Simulation summary

Nb2MoGaC2 (P63/mmc) by r2SCAN meta-GGA -> bulk elastic modulus 218 GPa
KGe3AsP2 (Pmc21) by r2SCAN+rVV10 -> bulk elastic modulus 28 GPa
orthorhombic CaPdIn<sub>4</sub> (#63) by r2SCAN+rVV10 -> bulk elastic modulus 65 GPa
quadruple perovskite PrCu3Mn4O12 (Im-3) by r2SCAN meta-GGA -> bulk elastic modulus 226 GPa
rhombohedral PdPt<sub>2</sub>Sb<sub>2</sub> (#166) by PET-OMat-S (machine-learned potential) -> bulk elastic modulus 115 GPa
tetragonal CaZrV<sub>2</sub>O<sub>8</sub> (#119) by BEEF-vdW -> bulk elastic modulus 126 GPa
hexagonal NbP (#187) by r2SCAN meta-GGA -> bulk elastic modulus 192 GPa [experimental value: NbP (I41md): bulk modulus 207 GPa (synchrotron XRD in a diamond anvil cell)]
spinel ZnIn<sub>2</sub>O<sub>4</sub> by r2SCAN meta-GGA -> bulk elastic modulus 157 GPa
triclinic Sc<sub>2</sub>Te<sub>2</sub>S<sub>2</sub>O<sub>13</sub> (#2) by r2SCAN meta-GGA -> bulk elastic modulus 41 GPa
Ti2Sn3O10 (Cmm2) by r2SCAN meta-GGA -> bulk elastic modulus 218 GPa
tetragonal Y<sub>2</sub>MnPt<sub>3</sub>Al<sub>4</sub> (#115) by r2SCAN meta-GGA -> bulk elastic modulus 122 GPa
NbRhSn half-Heusler by r2SCAN meta-GGA -> bulk elastic modulus 170 GPa